Calculated properties

BaCrS2 (barium chromium sulfide) [P4/nmm, No. 129] / DFT-r2SCAN / Im ε_inter at ħω = 3 eV 2.7 / Im ε_inter at ħω = 5 eV 5.7
VPtSSe3 [Cm, No. 8] / DFT (LDA) (remark: doubtful: it includes the strain energy of another functional's geometry) / formation enthalpy -0.52 eV/atom
Na2AgPSe4 [I-4, No. 82] / r²SCAN+rVV10 shifted to the HSE06 gap / long-wavelength refractive index 2.40 / optical dielectric constant 5.74 / n(589 nm) 2.61 / long-wavelength birefringence 0.157 / birefringence Δn at 589 nm 0.213 / direct absorption edge (α = 1 μm⁻¹) 2.08 eV
Ra2MnThO6 (radium manganese thorium oxide) [Fm-3m, No. 225] / r²SCAN+U / max. atomic-sphere spin moment m_s 2.73 Bohr magnetons
film of cubic CoSi (110) on marcasite-type NiSb2 (101) / r²SCAN+rVV10 / work of separation (WoS) 1.66 J/m² / minimum interfacial distance 2.26 Å / contact potential difference Φ(film) − Φ(substrate) 0.390 eV
zirconium ditelluride [R-3m, No. 166], (0001) biaxial strain, ε = -0.5% / r²SCAN+D3(BJ) / lattice strain perpendicular to the (0001) planes 0.226 %
Sc3Mg2Tc intermetallic [Cmmm, No. 65] / DFT-r2SCAN / elastic shear modulus 31 GPa / Young's modulus of elasticity 81 GPa
YCu4ZnGa2 intermetallic [R-3m, No. 166] / DFT-r2SCAN / per-atom electron population of the occupied Ga(4s) states 1.3 / centre of gravity of the occupied Ga 4s states with respect to the Fermi energy -6.92 eV / per-atom electron population of the occupied Ga(4p) states 2.9 / centre of gravity of the occupied Ga 4p states with respect to the Fermi energy -3.17 eV
Rb2Li4BiSb (rubidium lithium bismuth antimonide) [Pmm2, No. 25] / DFT-HSE06 / computed band-gap energy 1.07 eV
stannum indium sulfide [R3m, No. 160] / DFT-r2SCAN (remark: without LO-TO splitting) / highest Γ-point phonon frequency 351 1/cm
SrAcNpN4 (strontium actinium neptunium nitride) [I4mm, No. 107] / DFT-r2SCAN / energy above the convex hull 78 meV atom⁻¹ / E_coh 5.38 eV/atom / crystal density 8.60 g/cm^3 / formation energy with SOC -1.300 eV/atom
BaTmFe4O7 (barium thulium iron oxide) [P2_1, No. 4] / r²SCAN+U shifted to the HSE06 gap (remark: 4f levels left out) / computed offset of the absorption onset above the band gap 0.03 eV / direct absorption edge (α = 10 μm⁻¹) 2.63 eV / coefficient of direct absorption for 589 nm light 0.00 per μm / ideal solar cell efficiency η (thickness L = 0.5 μm, direct absorption) 14.5 %
Ba2Pd4GeSb3 [P-4m2] / DFT-r2SCAN / wavelength of the reflectance dip 470 nm / reflectance at the dip minimum 21 %
Ba(SCN)Cl·H2O [Pnma, No. 62] / r²SCAN+rVV10 / vibrational free energy F_vib at T = 50 K 123 meV atom⁻¹ / vibrational free energy F_vib at T = 100 K 120 meV atom⁻¹ / vibrational free energy F_vib at T = 200 K 106 meV atom⁻¹ / vibrational free energy F_vib at T = 298 K 84 meV atom⁻¹ / vibrational free energy F_vib at T = 600 K -17 meV atom⁻¹ / vibrational free energy F_vib at T = 1000 K -200 meV atom⁻¹
Hg2ZnTe3 (mercury zinc telluride) [I-4m2, No. 119], (100)-oriented surface, 9.0-Å-thick slab / DFT-PBEsol / surface electron affinity (EA) 4.09 eV
Ti2Nb2MoNi [P4mm], -1.5% biaxial strain in the (110) plane / DFT-r2SCAN / N(E) within ~0.2 eV of E_F 0.991 states/eV per atom / strain energy 3.350 meV atom⁻¹ / average in-plane normal stress (+ tensile, − compressive) -2.423 GPa
BiAsTeSe2 [R3m, No. 160], T = 300 K / r²SCAN+rVV10 / median group velocity of heat-carrying phonons along the direction of highest thermal conductivity 1.3 km s⁻¹ / median τ of heat-carrying phonons along the κ_max direction 10 ps
SmIrSb [Pnma] / DFT-r2SCAN / per-atom electron population of the occupied Sb(5p) states 3.4 / centre of gravity of the occupied Sb 5p states with respect to the Fermi energy -3.89 eV
PdAu2Zn2 intermetallic [R-3m, No. 166] / DFT-r2SCAN / zz component of the Pd electric-field-gradient tensor in its principal axis system -3.10 ×10²¹ V/m² / EFG asymmetry parameter η at the Pd site 0.05 / magnitude of the Pd quadrupole coupling constant 49.4 MHz / highest pure quadrupole resonance frequency of palladium 14.8 MHz / zz component of the Zn electric-field-gradient tensor in its principal axis system 3.17 ×10²¹ V/m² / EFG asymmetry parameter η at the Zn site 0.01
Ca2CoNiIn4 intermetallic [Amm2, No. 38], with the lattice vectors of Ca2NiAuIn4 / optB88-vdW / N(E) within ~0.2 eV of E_F 0.719 states/eV per atom / DOS spin polarization near E_F -20.56 % / largest atomic spin magnetic moment 0.518 Bohr magnetons
melt-quenched amorphous germanium-selenium (20 at.% Ge and 80 at.% Se) / r²SCAN+rVV10 (remark: a learned potential made the glass; its conductivities tend to be high) / κ_min (Cahill-Pohl, 300 K) 0.23 W/(m K) / Cahill-Pohl minimum thermal conductivity at high temperature 0.23 W/(m K) / longitudinal wave velocity 2.04 km s⁻¹ / S-wave velocity 1.06 km s⁻¹
Ca2HgI4 [R-3m], sheet, 1 layer / r²SCAN+rVV10 / conduction-band effective mass 0.61 m₀
FeIrO4 (iron iridium oxide) [I4_1md, No. 109] / DFT-HSE06 / computed minimum direct band gap 1.35 eV
xenotime holmium orthophosphate / DFT-r2SCAN / bulk elastic modulus 159 GPa; vs measured: bulk modulus 152 GPa (zircon, single crystal, 300 K, high-pressure single-crystal XRD)